First-principles data

compound & space group & case & method & Néel point from a spin-model fit to magnetic orders [K] & experiment \\
\hline
NaFeO2 & Pna21 & transition: Néel & r2SCAN+U fit to orders, Monte Carlo & 711 & Néel temperature 723 K (β, orthorhombic) \\
K1 Mn1 O2 & Pmmn & transition: Néel & r2SCAN+U+rVV10 fit to orders, Monte Carlo & 77 & - \\
Mn1 O2 & Pnnm & transition: Néel & r2SCAN+U fit to orders, Monte Carlo & 119 & Mn1 O2 (rutile (β), P42/mnm): Néel temperature 91.9 K (heat capacity anomaly) \\
Co1 I2 & I-42d & - & r2SCAN+rVV10 fit to orders, Monte Carlo & 130 & Co1 I2 (P-3m1): Néel temperature 11 K \\
Cl6 Mn1 Ni1 Tl2 & P4/mbm & transition: Néel & r2SCAN+U fit to orders, Monte Carlo & 229 & - \\
As1 F1 Ni2 O4 & I4$_1$/amd & transition: Néel & r2SCAN+U fit to orders, Monte Carlo & 19 & - \\
rhodochrosite (manganous carbonate) & R-3c & - & r2SCAN+U fit to orders, Monte Carlo & 27 & Néel temperature 32 K (calcite, approximate) \\
Co2 F3 O1 & P2$_1$ & - & r2SCAN+U fit to orders, Monte Carlo & 204 & - \\